First-principles data

Task: estimate the rigid-ion Morse (force field) result for orthorhombic Mn<sub>2</sub>GeO<sub>4</sub> (manganese orthogermanate) (No. 55) (remark: not the ground state).
Answer: V/N 10.6 A^3/atom

Q: What does r2SCAN meta-GGA give for Y2CoPtAl4 (Amm2)?
A: The density of states at the Fermi energy including spin-orbit interaction is 0.58 per eV per atom and the binding energy per atom relative to free atoms (SOC included) is 4.81 eV/atom.

Task: estimate the r2SCAN+rVV10 shifted to the HSE06 gap result for orthorhombic GaKSb<sub>4</sub> (No. 62).
Answer: long-wavelength index of refraction 3.53, high-frequency dielectric constant 12.5, n(589 nm) 4.46, static electronic birefringence 0.356, birefringence Δn at 589 nm 0.813 and E<sub>onset</sub> (direct absorption, α = 1/μm) 0.90 eV

Q: What does r2SCAN meta-GGA give for Mg4AgIn2 (Cmmm)?
A: The elastic stiffness constant C<sub>11</sub> is 62.0 GPa, the elastic stiffness constant C<sub>12</sub> is 44.3 GPa, the elastic stiffness constant C<sub>13</sub> is 28.1 GPa, the elastic stiffness constant C<sub>22</sub> is 90.3 GPa, the elastic stiffness constant C<sub>23</sub> is 25.9 GPa and the elastic stiffness constant C<sub>33</sub> is 75.6 GPa.

Task: estimate the r2SCAN meta-GGA result for tetragonal Ir<sub>2</sub>Rh (No. 123).
Answer: first-neighbor distance r(Rh–Ir) 2.70 Å and nearest-neighbour spacing d(Ir–Ir) 2.71 Å

Q: What does r2SCAN meta-GGA give for melt-quenched amorphous Fe<sub>0.52</sub>Co<sub>0.18</sub>B<sub>0.08</sub>P<sub>0.22</sub> (remark: a learned potential made the glass)?
A: The harmonic vibrational heat capacity per unit mass at 100 K is 0.247 kJ/(kg K), the harmonic vibrational heat capacity per unit mass at 150 K is 0.347 kJ/(kg K), the harmonic vibrational heat capacity per unit mass at 200 K is 0.405 kJ/(kg K), the harmonic vibrational heat capacity per unit mass at 250 K is 0.440 kJ/(kg K), the harmonic vibrational heat capacity per unit mass at 300 K is 0.463 kJ/(kg K) and the harmonic vibrational heat capacity per unit mass at 400 K is 0.488 kJ/(kg K).

Task: estimate the r2SCAN meta-GGA result for ThPu2O6 (P-3m1).
Answer: net magnetization 0.89 μ_B/atom

Q: What does SCAN give for orthorhombic In<sub>5</sub>Ni (No. 51)?
A: The computed energy gap is 0.00 eV.

Task: estimate the PBEsol+DMFT result for trigonal C<sub>4</sub>Hf<sub>2</sub>MoSi (No. 156) (+2.25% strain along the [1-100] axis, no transverse cell relaxation).
Answer: largest paramagnetic-state d-shell local moment at long times 0.209 μ_B, largest instantaneous d-electron local moment 1.738 μ_B and ratio of the quasiparticle effective mass to the band mass 1.145

Q: What does r2SCAN meta-GGA give for monoclinic strontium erbium fluoride (SrErF5) (C2/c, #15) (remark: 4f levels left out)?
A: The hull distance is 12 meV atom⁻¹ and the ρ is 6.25 g cm⁻³.

Q: What does r2SCAN+rVV10 give for monoclinic NpS<sub>6</sub>Sb<sub>3</sub> (No. 11)?
A: The sulfur 3p occupation number per atom is 4.6 and the mean energy of the filled sulfur 3p states measured from the valence band edge is -3.49 eV.

Q: What does r2SCAN meta-GGA give for orthorhombic AlZn<sub>5</sub> (No. 38)?
A: The N_3d(E<sub>F</sub>) of Zn in states/(eV·Zn atom) is 0.009 and the N_3p(E<sub>F</sub>) of Al in states/(eV·Al atom) is 0.24.

Task: estimate the r2SCAN meta-GGA result for monoclinic As<sub>4</sub>CoPd (No. 10).
Answer: plasma frequency ω<sub>p</sub> 3.27 eV, rms Fermi velocity ⟨v_F²⟩^(1/2) 5.73 ×10⁵ m/s, ρ<sub>0λ</sub> product 27.3 ×10⁻¹⁶ Ω m², lowest plasma frequency ω<sub>p</sub> 2.30 eV, maximum plasma energy ħω_p 4.29 eV and resistivity × MFP along the best axis 16.7 ×10⁻¹⁶ Ω m²

Q: What does r2SCAN meta-GGA give for monoclinic AgF<sub>5</sub>K<sub>2</sub> (No. 15)?
A: The m<sub>e</sub>* (DOS) is 6.9 m_e, the effective conduction band density of states (300 K) is 4.6e+20 per cm³, the energy offset of the next same-spin conduction band is 0.00 eV, the m<sub>h</sub> is 33 m_e, the DOS effective mass m*<sub>DOS</sub> (holes) is 14 m_e and the effective valence band density of states (300 K) is 1.4e+21 per cm³.

Task: estimate the r2SCAN meta-GGA result for monoclinic Ag<sub>2</sub>Ca<sub>8</sub>Ga (No. 12).
Answer: shear modulus 10.7 GPa, E 28.1 GPa, ν 0.32, ρ 2.86 g cm⁻³, hydrostatic bulk modulus 25.4 GPa and universal elastic anisotropy (A<sub>U</sub>) 0.66

Q: What does r2SCAN meta-GGA give for TlCrAsO6 (C2)?
A: The Cr spin moment magnitude (with SOC) is 1.64 μ_B and the total spin magnetization with SOC is 2.00 μB per formula unit.

Q: What does r2SCAN meta-GGA give for the (110) surface of EuF2 (Fm-3m) (ending in half a plane of EuF2 over EuF2)?
A: The directionally averaged tensile surface stress is 0.6 N/m.

Q: What does r2SCAN meta-GGA give for tetragonal La<sub>3</sub>Mg (No. 139)?
A: The mean net atomic charge of La from Bader analysis is 0.16 e and the mean net atomic charge of Mg from Bader analysis is -0.49 e.

Q: What does v2-sregTM give for orthorhombic Cu<sub>2</sub>SnTe<sub>3</sub> (No. 44) (at p = 2 GPa)?
A: The average DOS within approximately ±0.2 eV of the Fermi level is 0.089 states/eV per atom.

Q: What does CHGNet 0.3.0 (machine-learned potential) give for Mg2SeTe (P3m1) (-1% biaxial strain in the (0001) plane)?
A: The energy difference ΔE with respect to the unstrained lattice is 0.634 meV atom⁻¹ and the mean in-plane stress (negative in compression) is -0.348 GPa.

Task: estimate the r2SCAN meta-GGA result for TaWMo (Fmm2).
Answer: bandwidth of hyperbolic dispersion 0.00 eV and average interband ε₂ between 800 and 2500 nm 35

Q: What does r2SCAN+rVV10 give for tetragonal Ga<sub>2</sub>MgTe<sub>4</sub> (No. 111)?
A: The hull distance is 20 meV atom⁻¹, the cohesive energy (E<sub>coh</sub>) is 3.11 eV/atom, the ρ is 5.03 g cm⁻³ and the DFT+SOC formation energy is -0.544 eV/atom.

Q: What does r2SCAN+rVV10 with HSE06 band edges give for P-site Ge in monoclinic BaP<sub>3</sub> (No. 12) (4i site at (0.41, 0, 0.02))?
A: The E<sub>ZPL</sub> (electron capture, initial charge 0) is 0.69 eV, the lattice relaxation energy for electron capture by the 0 charge state is 0.24 eV, the mean phonon energy ħω for electron capture at q = 0 is 28 meV, the lower bound on the HR factor for electron capture at charge 0 is 8.6, the classical activation energy for non-radiative electron capture by a centre of charge 0 is 0.21 eV and the luminescence band maximum for radiative capture of an electron by the defect with charge 0 is 0.45 eV.

Q: What does r2SCAN meta-GGA give for the tetragonal strontium zirconate (001) surface (ZrO<sub>2</sub> termination above SrO, from the bulk band edges)?
A: The surface EA is 1.29 eV.

Q: What does r2SCAN meta-GGA give for orthorhombic Ag<sub>7</sub>Au<sub>3</sub>In<sub>2</sub> (No. 65)?
A: The V/N is 19.7 A^3/atom.

Task: estimate the HSE06 hybrid DFT result for In3Al2N3As2 (R3m).
Answer: V/N 17.9 A^3/atom

Q: What does r2SCAN meta-GGA give for the (10-11) surface of YCo4B (P6/mmm) (ending in Y over Co)?
A: The workfunction is 3.18 eV.

Task: estimate the r2SCAN+D4 result for a sheet of BiSbSeTe2 (R-3m) (2 layers).
Answer: surface ionization energy 5.21 eV

Q: What does r2SCAN meta-GGA give for Cl as an interstitial at the interface of NiGe(212) on Ge(001) (1.55×10¹⁴ per cm²) (remark: another sort of site lies lower; the Fermi level reaches a band edge; an idealized interface; this method failed its lab check)?
A: The change in n-type Schottky barrier height (doped − undoped) is -0.11 eV.

Task: estimate the r2SCAN meta-GGA result for the pseudo-scheelite cesium perrhenate (001) surface (O termination above O and Re).
Answer: Δz of surface O (positive away from the slab center) -0.06 Å

Task: estimate the HSE06 + SOC result for Zn0.9375Mg0.0625Se/Zn0.75Cd0.25S on GaAs(001).
Answer: conduction band step from Zn<sub>0.9375</sub>Mg<sub>0.0625</sub>Se to Zn<sub>0.75</sub>Cd<sub>0.25</sub>S -0.121 eV, valence band step from Zn<sub>0.75</sub>Cd<sub>0.25</sub>S to Zn<sub>0.9375</sub>Mg<sub>0.0625</sub>Se 0.478 eV, computed band gap E<sub>g</sub> of Zn<sub>0.9375</sub>Mg<sub>0.0625</sub>Se 2.37 eV and computed band gap E<sub>g</sub> of Zn<sub>0.75</sub>Cd<sub>0.25</sub>S 2.73 eV

Q: What does HSE06 hybrid DFT give for SrTaNO2 (P4mm)?
A: The computed smallest valence-to-conduction band gap at the same k-point is 2.764 eV and the hole effective mass m<sub>h</sub>* harmonically averaged over directions is 0.508 m_e.
As measured, SrTaNO2 (tetragonal perovskite, I4/mcm) has a band gap of 2.1 eV (powder, diffuse reflectance).